Computed values

According to HSE06@PBE, cubic perovskite CdCsF3 (+2% equibiaxial strain in (001)) has a theoretical band gap of 5.13 eV. At the PBE level, W3Ti (#123) shows a theoretical band gap of 0.00 eV. Measurements on Bi3O4Cl (phase not stated) find a band gap of 2.8 eV. At the HSE06 level, Bi3O4Cl (#123) shows a theoretical band gap of 1.90 eV. According to PBE, ordered Si0.5Ge0.25Sn0.25 (#115) (-1% equibiaxial strain in (001)) (remark: doubtful: the gap is so narrow that the bands may be crossed or inverted) has a theoretical band gap of 0.11 eV. According to r²SCAN, HfLuLiTe4 (#10) has a theoretical band gap of 0.42 eV. In the lab, unstrained BaF2 (Fm-3m) shows a band gap of 10.6 eV (probably a direct gap, at 298 K, by two-photon absorption). According to vdW-DF, cubic BaF2 (under uniaxial strain of +2.4% in the [001] direction) has a theoretical band gap of 6.49 eV. According to PBEsol, CuLi2Sb (#216) (under uniaxial strain of +2% in the [111] direction) has a theoretical band gap of 0.40 eV. According to r²SCAN+U, FeMnNiF6 (#149) has a theoretical band gap of 2.68 eV. According to PBE, Mo2NbW (#225) (at the lattice parameters of TaNbMo2) has a theoretical band gap of 0.00 eV. According to HSE06, Ga2AcLaO6 (#155) has a theoretical band gap of 5.13 eV. At the GW (G₀W₀@PBE) level, B3As2Sb (#156) shows a theoretical band gap of 1.13 eV. At the GLLB-SC level, ordered AlP0.5Sb0.5 (#115) shows a theoretical band gap of 1.31 eV.